Computed values

Compound, Symmetry, Case, Theory, Remark, Energy of formation [eV/atom], measured
Al4GeO8, C2/m, -, r2SCAN, -, -2.96, -
Cu8Ge2As, Immm, -, r2SCAN, -, 0.07, -
C14H8I2, C2/c, -, r2SCAN+rVV10, -, 0.08, -
NpPS, Cm, -, r2SCAN, -, -1.62, -
YTiP, Pnma, -, r2SCAN, -, -1.19, -
Hg4S2SeTe, C2/m, -, PBEsol, -, -0.07, -
LaAgGe2Al, I-4m2, -, PBEsol, -, -0.50, -
Ca2Mn4N2AsP, Amm2, -, mBEEF, not the ground state; doubtful: it includes the strain energy of another functional's geometry, -0.61, -
Ti2V2O7, P1, -, r2SCAN+U, -, -2.86, -
NdGeSi, Imma, -, r2SCAN, -, -0.65, -
C10H8CoN2S2, C2/c, -, r2SCAN+rVV10, -, 0.00, -
Y5O4(SeO3)2Br3, C2/m, -, r2SCAN, -, -2.75, -
Sc6FeCu5, Immm, -, r2SCAN, -, -0.20, -
Ba4ZnSi3, Amm2, -, r2SCAN, -, -0.42, -
CrNiSb2, P-3m1, -, r2SCAN, -, -0.16, -
MgCuIn, F-43m, -, RPA@r2SCAN, -, -0.06, -
RbAgZnS2, C2/c, -, PET-OMat-S (machine-learned potential), -, -0.71, -
Zr2TiMnAl3, P6mm, -, SevenNet-l3i5 (machine-learned potential), doubtful: this method may have relaxed the cell to another structure than the given one, -0.35, -
Sc3Ni3Al, Cmcm, -, r2SCAN, -, -0.53, -
Co3WN5, P3m1, no spin, r2SCAN, -, 0.01, -
Cu2Te3, C2/m, -, r2SCAN+rVV10, -, 0.00, -
Zr2Fe2Ni5, C2/m, -, r2SCAN, -, -0.32, -
Ni3In, Pm-3m, -, PBEsol, -, -0.07, Ni3In (P63/mmc): formation enthalpy = -47.1 kJ/mol (at 298 K)
SrAl2Te4, P4/nbm, -, PET-OMAD-S (machine-learned potential), -, -0.82, -
Sc2Mg2Rh, I4/mmm, -, r2SCAN, -, -0.45, -
MoIr3, P63/mmc, -, AM05, -, -0.35, -
Ca3SiS, Imma, -, MACE-MPA-0 (machine-learned potential), -, -0.95, -
Sc6HfZr2, C2/m, -, r2SCAN, -, 0.03, -
RuCo4Ni5, P3m1, -, HSE06, doubtful: it includes the strain energy of another functional's geometry, 0.05, -
Re2C, P63/mmc, -, revPBE+D3, -, -0.10, -
V3Se4, P63/m, -, r2SCAN, -, -1.00, -
SnZrSe2Te2, Cm, -, r2SCAN-L, doubtful: it includes the strain energy of another functional's geometry, -0.72, -